{"compound": "RbNaLa2Br8", "space_group": "P2/m", "method": "r²SCAN+rVV10", "band centre from the valence band top (filled shells, Br 4p) [eV]": -1.05}
{"compound": "Sr-Pd-Al compound Sr3Pd7Al2", "space_group": "R-3m", "method": "r²SCAN", "mean Bader basin volume (Sr) [Å³]": 18.5, "mean Bader basin volume (Pd) [Å³]": 23.4, "mean Bader basin volume (Al) [Å³]": 7.4}
{"compound": "Nb-Mo-Pd compound NbMoPd4", "space_group": "Pmmm", "system": "(110) slab, 4.5-Å-thick slab", "method": "GGA-PBEsol", "work function [eV]": 4.82}
{"compound": "CdIBr", "space_group": "P3m1", "method": "r²SCAN+rVV10", "electrons per atom (filled shells, Cd 4d)": 10, "band centre from the valence band top (filled shells, Cd 4d) [eV]": -7.76, "electrons per atom (filled shells, I 5p)": 5.5, "band centre from the valence band top (filled shells, I 5p) [eV]": -1.49, "electrons per atom (filled shells, Br 4p)": 5.6, "band centre from the valence band top (filled shells, Br 4p) [eV]": -2.21}
{"compound": "Cs2RbAu3Sb2 (cesium rubidium gold antimonide)", "space_group": "R-3m", "method": "r²SCAN+rVV10", "energy above hull [meV/atom]": 32, "cohesive energy [eV/atom]": 2.94, "density [g/cm³]": 6.97, "formation energy with spin-orbit coupling [eV/atom]": -0.500}
{"compound": "YBiSe3", "space_group": "R3m", "system": "at 600 K", "method": "r²SCAN+rVV10", "frequency below which heat is carried (50%) [cm-1]": 33, "frequency below which heat is carried (90%) [cm-1]": 87}
{"compound": "CuYCaTeSe2", "space_group": "Cmcm", "system": "Vac_Te center, at the chemical potential limit most favorable to the defect", "method": "r²SCAN+rVV10 with HSE06 band edges", "remark": "further charges may be stable", "formation energy with Fermi level at valence band top (charge +2) [eV]": 2.09, "formation energy with Fermi level at valence band top (charge +1) [eV]": 2.65, "formation energy with Fermi level at valence band top (charge 0) [eV]": 2.92}
{"compound": "In", "space_group": "I4/mmm", "system": "-2% axial strain in the [001] direction", "method": "HSE06", "density of states within about 0.2 eV of the Fermi level [states/eV per atom]": 0.388, "mean Fermi velocity [10⁵ m/s]": 17.04}
{"compound": "Mn3B", "space_group": "I-4", "method": "r²SCAN", "volume [Å³/atom]": 10.2}
{"compound": "Sc-Cu-Sn compound Sc2Cu2Sn", "space_group": "P4/mbm", "method": "r²SCAN", "states at Fermi level with spin-orbit coupling [per eV per atom]": 0.41}
{"compound": "LaScTeO6", "space_group": "P-31c", "method": "r²SCAN", "electronic permittivity": 3.75, "ionic permittivity": 11.7, "refractive index": 1.94, "birefringence": 0.100, "reflectance below the gap": 0.102, "electronic polarisability [Å³ per formula unit]": 14.5}
{"compound": "K2OsNCl5", "space_group": "Pnma", "method": "r²SCAN", "electrons per atom (filled shells, K 3p)": 6.0, "band centre from the valence band top (filled shells, K 3p) [eV]": -12.37, "electrons per atom (filled shells, Os 5d)": 5.7, "band centre from the valence band top (filled shells, Os 5d) [eV]": -4.00, "electrons per atom (filled shells, N 2p)": 3.3, "band centre from the valence band top (filled shells, N 2p) [eV]": -4.04}
{"compound": "La2CoTiS5", "space_group": "Pnnm", "method": "r²SCAN+rVV10", "density [g/cm³]": 4.98, "energy above competing phases [meV/atom]": 40, "cohesive energy [eV/atom]": 5.65}
{"compound": "Ta3N5", "space_group": "Cmcm", "experiment": "a = 3.886, b = 10.212, c = 10.262 Å (diffraction, on the paper's own axes)", "method": "GGA-PBEsol", "lattice constant a [Å]": 3.878, "lattice constant b [Å]": 10.215, "lattice constant c [Å]": 10.237}
{"compound": "scheelite-type ErLiF4", "method": "r²SCAN", "remark": "4f levels left out", "calculated band gap [eV]": 8.89}
{"compound": "Y-Ag-Au compound YAgAu", "space_group": "P4/nmm", "method": "r²SCAN", "mean Bader charge (Y) [e]": 1.75, "mean Bader charge (Ag) [e]": -0.66, "mean Bader charge (Au) [e]": -1.10}
{"compound": "Cu3Al(001) (Pmmn)/MoSe2(0001) (P63/mmc) interface", "method": "r²SCAN+rVV10", "remark": "this method failed a lab check: work of separation", "work of separation [J/m²]": 0.63}
{"compound": "Zr3S5Te", "space_group": "P3m1", "system": "+1.5% axial strain in the [11-20] direction", "method": "BEEF-vdW", "density of states within about 0.2 eV of the Fermi level [states/eV per atom]": 0.242, "energy relative to the unstrained cell [meV/atom]": 1.625, "uniaxial stress, positive in tension [GPa]": 1.449}
{"compound": "Ni-Sn compound Ni2Sn3", "space_group": "P63/mmc", "method": "r²SCAN", "unscreened plasma energy of free electrons [eV]": 5.82, "least unscreened plasma energy over polarisations [eV]": 4.23, "lowest plasmon [eV]": 15.07, "sunlight absorbed by an opaque piece [%]": 37, "daylight through a 10 nm film [%]": 15, "width of hyperbolic range [eV]": 0.00}
{"compound": "Sc-Mg-Cu-Ga compound ScMgCu4Ga2", "space_group": "P4/mmm", "method": "r²SCAN", "volume [Å³/atom]": 14.1}
{"compound": "ZnGaAlO4 (zinc gallium aluminum oxide)", "space_group": "Imma", "system": "Vac_O^{0} center, 8i site at (0.23, 0.25, 0.02), O-rich conditions", "method": "r²SCAN", "unrelaxed formation energy [eV]": 5.94, "change of net moment [μB]": 0.0}
{"compound": "CdGeAs2(100) (I-42d)/MgMoN2(10-12) (P63/mmc) interface", "method": "r²SCAN+rVV10 with HSE06 band edges", "valence offset (film less substrate) [eV]": -0.18, "conduction offset (film less substrate) [eV]": -1.00}
{"compound": "chalcopyrite ZnSiAs2", "system": "Nb_Zn center, with 10% niobium", "experiment": "undoped ZnSiAs2 (I-42d): band gap = 1.74 eV", "method": "HSE06", "remark": "doubtful", "calculated widest gap near the Fermi level [eV]": 0.607}
{"compound": "InSnTe", "space_group": "R-3m", "system": "sheet, 1 layer", "method": "PET-OMAD-S+D3(BJ) (machine-learned potential)", "cleavage energy [J/m2]": 0.47}
{"compound": "Mg3As2O8", "space_group": "Cmce", "method": "r²SCAN shifted to the HSE06 gap", "onset of direct absorption at 1 per μm [eV]": 5.31, "calculated onset above band gap [eV]": 0.23, "onset of direct absorption at 10 per μm [eV]": 6.31, "direct absorption at 589 nm [per μm]": 0.00, "efficiency of an ideal solar cell 0.5 μm thick by direct absorption [%]": 0.0}
{"compound": "CaSc2TiO6", "space_group": "R3", "system": "Li on Ca's site", "method": "HSE06", "transition level above valence band (+1/-1) [eV]": 1.06, "transition level below conduction band (+1/-1) [eV]": 4.14}
{"compound": "Sb2TeS2", "space_group": "R-3m", "method": "HSE06+SOC", "undoped conductivity over relaxation time (600 K) [×10¹⁸ per Ω m s]": 0.00056, "undoped conductivity over relaxation time (900 K) [×10¹⁸ per Ω m s]": 0.033}
{"compound": "YOF", "space_group": "Pnma", "system": "Y_i center", "method": "HSE06", "transition level above valence band (0/-1) [eV]": 6.13, "transition level below conduction band (0/-1) [eV]": 0.53}
{"compound": "HfSiO4(101) (I41/amd) with a TaAs2(10-1) (C2/m) overlayer", "method": "r²SCAN+rVV10 with HSE06 band edges", "remark": "this method failed a lab check: a barrier's change between two metals on one substrate", "electron barrier [eV]": 4.62, "hole barrier [eV]": 2.67}
{"compound": "AgHfF5 (silver hafnium fluoride)", "space_group": "Immm", "system": "hole transport", "method": "HSE06+SOC", "highest power factor over relaxation time (300 K) [×10¹⁰ W/(m K² s)]": 25, "highest power factor over relaxation time (600 K) [×10¹⁰ W/(m K² s)]": 30, "highest power factor over relaxation time (900 K) [×10¹⁰ W/(m K² s)]": 27}
{"compound": "Ti-Ag-Al compound TiAg2Al9", "space_group": "P4/mmm", "system": "Vac_Ag^{0} center, 48-atom cell, μi = μi(pure element)", "method": "AM05", "remark": "doubtful: it includes the strain energy of another functional's geometry", "defect formation energy [eV]": 0.50}
{"compound": "LaAgCdP2 (lanthanum silver cadmium phosphide)", "space_group": "P3m1", "method": "GGA-PBEsol", "volume [Å³/atom]": 21.6}